DFT results

r²SCAN + SOC run on Cd1 Ge1 K1 Te4 Tl1 (I222) finished: r2SCAN gap with the coupling = 0.94 eV
r²SCAN + SOC run on C3H7N11O2 (Cc) finished: r2SCAN gap with the coupling = 1.48 eV
r²SCAN + SOC run on Ca1 Cu1 La1 S2 Te1 (Cmcm) finished: r2SCAN gap with the coupling = 1.02 eV
r²SCAN + SOC run on beta-NaFeO2-type magnesium tin nitride finished: r2SCAN gap with the coupling = 1.58 eV [experiment: MgSnN2 (alloy, Fm-3m): band gap 2.3 eV]
r²SCAN + SOC run on C9H11N3S2 (P-1) finished: r2SCAN gap with the coupling = 2.37 eV
r²SCAN + SOC run on NaCa2SbCl8 (P2/m) finished: r2SCAN gap with the coupling = 3.18 eV
r²SCAN + SOC run on Ba1 F8 Hf1 In2 (P2/m) finished: r2SCAN gap with the coupling = 2.39 eV
r²SCAN + SOC run on Al5 Li1 S8 (F-43m) finished: r2SCAN gap with the coupling = 2.60 eV
r²SCAN + SOC run on C16H26N2O7 (P1) finished: r2SCAN gap with the coupling = 4.23 eV
r²SCAN + SOC run on Br4 Cs5 H1 (I4/mmm) finished: r2SCAN gap with the coupling = 3.31 eV
r²SCAN + SOC run on O8 Sn1 Sr1 V2 (C2/c) finished: r2SCAN gap with the coupling = 3.68 eV
r²SCAN + SOC run on lithium digermanate (Ccc2) finished: r2SCAN gap with the coupling = 4.13 eV